Calculated properties

formula, symmetry, case, theory, remark, result, observed
hexagonal KSbZn, P63/mmc, -, GGA-PBEsol, -, Voigt–Reuss–Hill shear modulus 19.68 GPa; isotropic Young's modulus in the Voigt–Reuss–Hill (VRH) scheme 47.85 GPa; C11 89.43 GPa; C12 27.64 GPa; C13 7.90 GPa, -
monoclinic Cl6MnTi2, C2/m, -, r2SCAN+U+rVV10, -, ρ_calc 2.93 g cm⁻³; formation energy ΔEcp relative to the most competing phases 0 meV per atom, -
Mg2MnAl2N5, C2, -, HSE, -, calculated band gap 2.17 eV, -
tetragonal InLiO, P4/mmm, at a pressure of 10 GPa, PW91, -, calculated band gap 0.00 eV, -
3R-copper aluminum oxide, -, -, GGA-PBE, -, K0 169 GPa, bulk modulus 200 GPa (high-pressure X-ray diffraction)
calcium oxide, -, at a pressure of 15 GPa, r²SCAN, -, V/N 12.5 Å³/atom, "CaO (Fm-3m) at ambient pressure: volume 13.94 Å³/atom (298 K, diffraction)"
Mg3V2B2O4, R-3m, -, r²SCAN, -, ρ_calc 4.44 g cm⁻³; formation energy ΔEcp relative to the most competing phases 164 meV per atom; cohesive energy of the solid 5.63 eV atom⁻¹; total density of states (TDOS) at EF 0.22 per eV per atom, -
NaZr2AsTe2, R-3m, -, r2SCAN+rVV10, -, modulus of elasticity in shear 34.4 GPa; tensile modulus 87 GPa, -
tetragonal NSbTh, P4/nmm, -, r2SCAN+rVV10, -, bandwidth of hyperbolic dispersion 1.65 eV; chroma 14; L* 71; colour coordinate a* 9; b* (yellowness/blueness) 11; lowest principal plasma energy 1.19 eV, -
trigonal CuGaITe, P3m1, -, r2SCAN+rVV10, -, ρ_calc 5.69 g cm⁻³; formation energy ΔEcp relative to the most competing phases 72 meV per atom; cohesive energy of the solid 3.08 eV atom⁻¹, -
orthorhombic CN4Si2, Aea2, -, r2SCAN+rVV10, -, magnetic moment per atom 0.00 μB per atom, -
Y2MgMnO6, P21/c, -, r2SCAN+U, -, ρ_calc 5.39 g cm⁻³; formation energy ΔEcp relative to the most competing phases -27 meV per atom, -
paraelectric antimony sulfoiodide, Pnma, -, rev-vdW-DF2, -, magnetic moment per atom 0.00 μB per atom, -
B3SbAs2, Imm2, "(010) surface, 5.2 Å film", GGA-PBEsol, -, vacuum work function 5.09 eV, -
rhombohedral MgO2Zn, R3m, (0001) in-plane biaxial strain of +1.5%, DFT-LDA, -, lowest optical phonon frequency at Γ (imaginary shown as negative) 118.2 cm-1, -
C15 Ir2Y, -, -, PBEsol with the coupling to phonons, -, linear specific heat coefficient 4.79 mJ/(mol K²), -
tetragonal BaCuLa2O5, P4/mbm, -, GGA-PBE, -, ρ_calc 6.64 g cm⁻³; formation energy ΔEcp relative to the most competing phases 33 meV per atom; cohesive energy of the solid 5.88 eV atom⁻¹, -
tetragonal Cs2O6Zn5, P-4m2, -, HSE, -, calculated band gap 2.84 eV, -
Sr2In, I4/mmm, -, GGA-PBEsol, -, magnetic moment per atom 0.00 μB per atom, -
chalcopyrite silver aluminum selenide, -, -, r2SCAN+rVV10, -, V/N 24.3 Å³/atom, volume 23.83 Å³/atom (diffraction)
monoclinic Mn(OH)3·H2O, Pc, -, r2SCAN+rVV10, -, ρ_calc 2.94 g cm⁻³; formation energy ΔEcp relative to the most competing phases 40 meV per atom; cohesive energy of the solid 3.96 eV atom⁻¹, -
tetragonal neptunium tetrachloride, I41/amd, -, r2SCAN+rVV10, -, V/N 25.6 Å³/atom, volume 25.38 Å³/atom (diffraction)
trigonal C2SiW, P3m1, -, GGA-PBEsol, -, lowest optical phonon frequency at Γ (imaginary shown as negative) 147.4 cm-1, -
Y2AsPO8, I-4m2, -, GGA-PBE, -, static dielectric constant 10.3, -
trigonal Au3LaO6, P-3m1, -, HSE, -, calculated Eg (direct) 3.57 eV, -
orthorhombic NaOH·H2O, Pna21, -, "r2SCAN, for one domain at 0 K", -, absolute value of the piezoelectric charge constant d33 along the c axis 12.4 pC/N, -
3R-molybdenum diselenide, R3m, -, r2SCAN+rVV10, without LO-TO splitting, ω_max(Γ) 352 cm-1, "MoSe2 (monolayer, P63/mmc): highest zone-centre phonon 355.1 cm⁻¹ (monolayer, 4 K, near-resonant Raman)"
NbMo2, I4/mmm, -, PET-OMAD-S (machine-learned potential), -, formation energy from the elements -0.10 eV atom⁻¹, -
monoclinic AgF7V, P21, -, r2SCAN+U, -, V/N 14.8 Å³/atom, -
tetragonal AgAsPd2, P4/mmm, -, r²SCAN, -, magnetic moment per atom 0.00 μB per atom, -
hexagonal BIr3Zr5, P63/mcm, -, r²SCAN, -, V/N 17.7 Å³/atom, -
tetragonal C2SiSn, P-4m2, (100) in-plane biaxial strain of -0.5%, GGA-PBEsol, -, static dielectric constant 12.3, -